DFT results

Crystal	Symmetry	System	Functional	Remark	Result	experimental value
CoAsO$_{4}$	P2$_{1}$/c, #14	NM calculation	GGA-PBE	-	density 5.89 g/cm^3; E$_{coh}$ 4.46 eV per atom	-
NaLi3Si4	Cc	-	GGA-PBE	-	density 1.91 g/cm^3; decomposition energy (negative if stable) 56 meV per atom; E$_{coh}$ 3.12 eV per atom; density of states at the Fermi level 0.024 per eV per atom	-
alpha-cadmium chromate	-	-	the Bethe-Salpeter equation (on r2SCAN's bands)	-	Bethe-Salpeter binding energy E$_{b}$ of the first singlet exciton 1.248 eV; first bright exciton energy above S$_{1}$ 316 meV; total oscillator strength f$_{tot}$ of the first bright exciton 0.39 per nm³; energy of the lowest singlet exciton relative to the lowest triplet 459.2 meV	-
ordered Ga$_{0.25}$Al$_{0.75}$N	P$\bar{4}$2m, #111	neutral N$_{\mathrm{i}}$, referenced to the elemental phases, 32 atoms per supercell, biaxial ε$_{∥}$ = -3% in (001)	GGA-PBEsol	-	defect formation enthalpy ΔH$_{f}$ 5.17 eV	-
ordered Na$_{0.5}$Li$_{0.5}$Cl	P4/mmm, #123	(001) in-plane biaxial strain of -3%	GGA-PBE	without LO-TO splitting	highest-frequency Γ mode without LO–TO splitting 257 cm-1	-
RbO$_{3}$F	R3m, #160	-	B3LYP	-	calculated energy band gap 4.47 eV	-
CuCa$_{2}$	Pnma, #62	-	r2SCAN+rVV10	-	mean absorption cross section per unit volume of a small sphere in water at wavelengths from 700 to 1350 nm 4.7 μm² per μm³; mean absorption cross section per unit volume of a small sphere in water at wavelengths from 400 to 700 nm 59.7 μm² per μm³	-
CuPO4	C2/c	-	vdW-DF3-opt2	-	cell volume per atom 12.4 A^3/atom	-
Al$_{2}$GaY$_{5}$Si$_{7}$	I4$_{1}$, #80	-	r²SCAN	-	magnetic moment per atom 0.00 μB per atom	-
W$_{2}$Ti	P$\bar{3}$m1, #164	-	MACE-MPA-0 (machine-learned potential)	-	G$_{Hill}$ 96.19 GPa; Young's modulus E in the Hill approximation 256.1 GPa; elastic constant C$_{11}$ 373.7 GPa; elastic constant C$_{12}$ 183.8 GPa; elastic constant C$_{13}$ 201.4 GPa; elastic constant C$_{33}$ 356.1 GPa	-
ScGe$_{2}$SbS$_{5}$	P3m1, #156	nanosheet, 2 monolayers	r2SCAN+rVV10	-	cleavage energy E$_{cl}$ 0.44 J/m2	-
ordered Ga$_{0.8}$Al$_{0.2}$Sb$_{0.2}$P$_{0.8}$	Cm, #8	-	r²SCAN	-	conduction-band effective mass 0.35 m0	-
magnesium tungstate	C2/m, #12	-	r2SCAN+rVV10	-	cell volume per atom 10.9 A^3/atom	MgWO4 (P2/c): volume 10.98 Å³/atom (diffraction)
ScLiAs$_{2}$O$_{7}$	C2, #5	-	a calculation of effective masses (r2SCAN on HSE06's structure, without spin-orbit coupling)	-	hole effective mass in the lightest direction 2.38 m0; largest principal effective mass of holes 8.36 m0; separation ΔE between the top valence band and the next lower band at the hole band edge 0.32 eV; smallest vertical gap to the next band up among states near the conduction band edge 1.16 eV; minimum splitting between the top two valence bands near the VBM 0.15 eV	-
alpha-Ti	P63/mmc	+0.8% biaxial strain in the (0001) plane	GFN1-xTB (tight binding)	without LO-TO splitting	highest-frequency Γ mode without LO–TO splitting 302 cm-1	-
ErZn2Si2	I4/mmm	-	r²SCAN	-	density 6.90 g/cm^3; decomposition energy (negative if stable) 103 meV per atom; density of states at the Fermi level 0.33 per eV per atom	-
thallium tetrachlorogallate	I4$_{1}$/a, #88	-	an optimally tuned hybrid (PBE-based, with a spin-orbit correction)	-	calculated energy difference ΔE$_{g}$ between the smallest direct and fundamental band gaps using the optimally tuned (OT) hybrid 0.18 eV	-
praseodymium gallate	R$\bar{3}$c, #167	-	r²SCAN	-	cell volume per atom 11.6 A^3/atom	-
TaAuCu$_{2}$Te$_{4}$	P$\bar{4}$2m, #111	-	r2SCAN+D3	-	density 7.83 g/cm^3; decomposition energy (negative if stable) -7 meV per atom	-
BiSbTe$_{3}$	R3m, #160	-	r2SCAN+rVV10	-	cell volume per atom 34.0 A^3/atom	-
cristobalite-like boron phosphate	-	(001) in-plane biaxial strain of +0.5%	r²SCAN	-	cell volume per atom 10.6 A^3/atom	unstrained BPO4 (I-4): volume 10.38 Å³/atom (diffraction)
Sn$_{2}$RhTlS$_{6}$	C2/m, #12	-	r2SCAN+rVV10	-	magnetic moment per atom 0.00 μB per atom	-
IrFeMn$_{6}$Ge	Pmn2$_{1}$, #31	-	r²SCAN	-	decomposition energy (negative if stable) 42 meV per atom	-
BC8 silicon	-	-	r²SCAN	-	enthalpy of formation 0.19 eV per atom	-